Simulation summary

zircon-type LuPO4 (I41/amd), at 3 GPa
functional: PBEsol
298.15 K entropy: 97.92 J/(mol K)
expt.: LuPO4 (I41/amd) at ambient pressure: standard entropy 99.72 J/(mol K) (298.15 K, adiabatic calorimetry)

ordered InP₀.₅Sb₀.₅ (P-4m2, tetragonal)
functional: PET-OMAD-S (machine-learned potential)
lowest zone-center optical phonon frequency (negative if imaginary): 49.19 cm⁻¹
mean linear thermal expansivity at 300 K: 6.643 ppm/K
Grüneisen coefficient at a temperature of 300 K: 0.776
isobaric heat capacity at 300 K: 47.28 J/(mol K)
298.15 K entropy: 77.72 J/(mol K)

LiCuS (P4/nmm)
functional: PBEsol, quasi-harmonic to first order, at constant pressure, with the electrons' part, if any
constant-pressure heat capacity at 300 K calculated with PBEsol: 72.0 J/(mol K)

wurtzite magnesium sulfide (MgS) (P6₃mc, hexagonal)
functional: PBEsol, harmonic, at constant volume
constant-volume heat capacity at 298 K (PBEsol, harmonic approximation): 43.8 J/(mol K)
expt.: MgS (Fm-3m): heat capacity 45.6 J/(mol K) (298 K)

Ag₂BaO₂ (I4₁/amd, tetragonal), element: Ba
functional: PET-OMAD, harmonic, on a structure that the potential relaxed and DFT didn't
upper-to-lower edge frequency ratio of the lowest phonon band gap (machine-learning potential, 1 if no gap): 1.53
EZP (ML potential): 36.8 meV atom⁻¹
MLIP vibrational entropy S_vib at 298 K: 178.5 J/(mol K)
Ba-projected average phonon frequency ⟨ω⟩ (ML potential): 92 cm⁻¹
MLIP-predicted mean force constant ⟨k⟩ of Ba atoms: 81 N/m
MLIP-predicted per-axis RMS thermal displacement of Ba atoms at 0 K: 0.0401 Å

Be₂C (beryllium carbide) (Fm-3m, cubic)
functional: PBEsol, quasi-harmonic to first order, at constant pressure, with the electrons' part, if any
constant-pressure heat capacity at 300 K calculated with PBEsol: 39.0 J/(mol K)
expt.: heat capacity 43.3 J/(mol K) (298 K)

B1 lanthanum monotelluride
functional: PBEsol with the coupling to phonons
electronic heat capacity coefficient γel: 5.08 mJ/(mol K²)
expt.: Sommerfeld coefficient 5.24 mJ/(mol K²) (NaCl type, separated from specific heat at medium temperatures)

TiO(OH)₂ (metatitanic acid) (Cm, monoclinic)
functional: r2SCAN+rVV10, harmonic, at constant volume
harmonic vibrational heat capacity at 298 K calculated with r2SCAN: 85.8 J/(mol K)